Task: estimate the PET-OMat-S (machine-learned potential) result for InAl₄P₂N₃ in R3m.
Answer: volume 15.3 Å³ per atom

Q: What does DFT-PBEsol give for Co₅In₂Ni intermetallic in R3m?
A: The volume is 13.1 Å³ per atom.

Measurements on BaPr2MnS5 (I4/mcm) find a volume of 23.84 Å³/atom (diffraction).
Task: estimate the DFT-r2SCAN result for BaPr2MnS5 in I4/mcm.
Answer: volume 24.3 Å³ per atom

Q: What does r²SCAN+rVV10 give for KCa₂Y₂Mg₂Co₆Si₆ in I4/mmm?
A: The volume is 18.7 Å³ per atom.

Task: estimate the r²SCAN+rVV10 result for Ba₅P₂O₂ in Ima2.
Answer: volume 30.8 Å³ per atom

In experiments on unstrained CdS (P63mc), the volume is 25.12 Å³/atom (diffraction).
Q: What does Stillinger-Weber (force field) give for wurtzite CdS in P63mc (-1% uniaxial strain along [0001])?
A: The volume is 24.7 Å³ per atom.

Task: estimate the DFT-r2SCAN result for lanthanum rhodium phosphide (La₃Rh₄P₄) in Immm.
Answer: volume 18.6 Å³ per atom

Task: estimate the DFT (LDA) result for CaIrIn₄ intermetallic in Pmma.
Answer: volume 22.0 Å³ per atom